Simulation summary

formula	symmetry	case	theory	remark	result	experiment
BaZnGa2Al	I-4m2	-	DFT (LDA)	-	minimum optical phonon frequency ω$_{min}$ at the Γ point (imaginary modes negative) 70.94 1/cm	-
tetragonal Mn$_{3}$Pd$_{12}$Te	P4/mmm, tetragonal	-	DFT-r2SCAN	-	avg. Bader charge (Mn) 0.97 e; avg. Bader charge (Pd) -0.27 e; avg. Bader charge (Te) 0.36 e	-
Ga3Al5	Fmmm	-	DFT-r2SCAN	-	Ga 4s electron count per atom (filled states) 1.2; normalized first moment of the occupied Ga 4s projected density of states about E$_{F}$ -5.73 eV; Ga 4p electron count per atom (filled states) 2.1; normalized first moment of the occupied Ga 4p projected density of states about E$_{F}$ -4.50 eV; Al 3p electron count per atom (filled states) 1.9; normalized first moment of the occupied Al 3p projected density of states about E$_{F}$ -4.77 eV	-
monoclinic Pb$_{2}$ZrTiO$_{6}$	Cm, monoclinic	p-type conduction	r2SCAN + spin-orbit coupling	-	largest ratio of power factor to scattering time at 300 K 12 ×10¹⁰ W/(m K² s); largest ratio of power factor to scattering time at 600 K 34 ×10¹⁰ W/(m K² s); largest ratio of power factor to scattering time at 900 K 54 ×10¹⁰ W/(m K² s)	-
tetragonal La$_{2}$PtZn$_{4}$Ge$_{3}$	P$\bar{4}$m2, tetragonal	-	DFT-r2SCAN	-	plasma frequency 3.77 eV; root-mean-square Fermi velocity 5.47 ×10⁵ m/s; electrical resistivity times electron MFP 21.1 ×10⁻¹⁶ Ω m²; minimum plasma frequency 2.27 eV; maximum Drude plasma frequency 4.33 eV; resistivity scaling figure of merit ρλ for the best axis 17.1 ×10⁻¹⁶ Ω m²	-
monoclinic ZrO2	P21/c	Cl on O's site next to interstitial F	DFT-HSE06	F_i can rearrange into a lower defect	binding energy ((Cl$_\text{O}$–F$_\text{i}$)$^{×}$ formed from Cl$_\text{O}^{•}$ + F$_\text{i}$′, positive if bound) 0.83 eV; binding energy ((Cl$_\text{O}$–F$_\text{i}$)′ formed from Cl$_\text{O}^{×}$ + F$_\text{i}$′, positive if bound) 0.71 eV	-
monoclinic CsCdInP$_{2}$	C2/m, monoclinic	(1 0 0) face, 20.5 Å thick	TASK	-	CBM depth below vacuum 1.82 eV	-
triclinic Cu$_{11}$O$_{2}$(AsO$_{4}$)$_{6}$	P$\bar{1}$, triclinic	-	Boltzmann equation in r2SCAN+U	without scattering by spins	κ$_{lat}$ anisotropy ratio (max/min) at 300 K from BTE calculations using r2SCAN with a Hubbard U correction 1.26; lattice thermal conductivity along the least conductive direction at 300 K (BTE, r2SCAN+U) 1.68 W/(m K); κ$_{l}$,avg at T = 300 K from r²SCAN+U 1.91 W/(m K)	-
orthorhombic FeNi$_{14}$Pd	Amm2, orthorhombic	-	DFT-r2SCAN	-	plasma frequency 5.62 eV; root-mean-square Fermi velocity 3.55 ×10⁵ m/s; electrical resistivity times electron MFP 8.40 ×10⁻¹⁶ Ω m²; minimum plasma frequency 5.40 eV; maximum Drude plasma frequency 5.78 eV; resistivity scaling figure of merit ρλ for the best axis 8.10 ×10⁻¹⁶ Ω m²	-
tetragonal CsKNa$_{2}$Li$_{12}$Si$_{4}$O$_{16}$	I4/m, tetragonal	-	DFT-r2SCAN	-	volume per atom 10.7 Å3/atom	-
Co$_{86}$Zr$_{8}$B$_{6}$ metallic glass (at.%)	-	-	DFT-r2SCAN	a learned potential made the glass	ρ 8.471 g/cm^3; formation energy per atom 0.031 eV per atom	-
tetragonal Ti$_{2}$PdCu$_{3}$Al$_{2}$	P$\bar{4}$m2, tetragonal	-	DFT-r2SCAN	-	absorption cross section per particle volume (C$_{abs}$/V) for a small sphere immersed in water, 400 to 700 nm 15 μm²/μm³; absorption cross section per particle volume (C$_{abs}$/V) for a small sphere immersed in water, 700 to 1350 nm 6.5 μm²/μm³	-
trigonal LaMnSbO$_{6}$	P312, trigonal	-	DFT-r2SCAN	-	magnetisation μ_0M computed with the r²SCAN functional 0.00 T	-
monoclinic RbAc$_{2}$NpO$_{6}$(O$_{2}$)	P2/m, monoclinic	-	DFT-HSE06	-	calculated bandgap 2.22 eV	-
tetragonal AgCuHgSiS$_{4}$	I$\bar{4}$, tetragonal	(1 1 2) face, outermost layer S, subsurface 2 S and, on the other side, outermost layer S, subsurface AgCuHgSi	DFT-r2SCAN	-	average surface energy of the two slab faces 0.45 J m-2; average tensile surface stress (τ$_{11}$ + τ$_{22}$)/2 0.1 N/m	-
LuScIn4S8	C2/m	-2% biaxial strain in the (010) plane	DFT-PBEsol	-	minimum optical phonon frequency ω$_{min}$ at the Γ point (imaginary modes negative) 48.63 1/cm	-
Cs3CuBr5	Ibam	-	r2SCAN+rVV10	-	CBM effective mass 24.00 m_e	-
orthorhombic MgHf$_{3}$Zn$_{4}$	Pmmm, orthorhombic	-	DFT-r2SCAN	-	volume per atom 17.5 Å3/atom	-
SbPSe4	P-1	-	PBE0	-	calculated bandgap 2.34 eV	-
zincblende CuI	-	-	DFT (LDA)	-	volume per atom 26.2 Å3/atom	volume 29.08 Å³/atom (diffraction)
triclinic (NH$_{4}$)$_{2}$Nd$_{2}$(CO$_{3}$)(C$_{2}$O$_{4}$)$_{3}$·2H$_{2}$O	P$\bar{1}$, triclinic	-	r2SCAN+rVV10	-	C$_{44}$ 31.3 GPa; C$_{55}$ 17.9 GPa; C$_{66}$ 20.7 GPa; C$_{14}$ 5.0 GPa; C$_{15}$ -3.5 GPa; C$_{16}$ -5.2 GPa	-
monoclinic Ca$_{2}$W$_{3}$O$_{8}$	Cm, monoclinic	temp. 300 K	r2SCAN+U	-	phonon frequency below which 50% of the heat is carried for a grain size of 100 nm 76 1/cm; phonon frequency below which 90% of the heat is carried for a grain size of 100 nm 176 1/cm	-
monoclinic CuCdAlTe$_{3}$	Cm, monoclinic	-	HISS	-	calculated bandgap 1.87 eV	-
trigonal SnPb$_{2}$Se$_{3}$	P$\bar{3}$m1, trigonal	-	DFT-r2SCAN	-	volume per atom 28.8 Å3/atom	-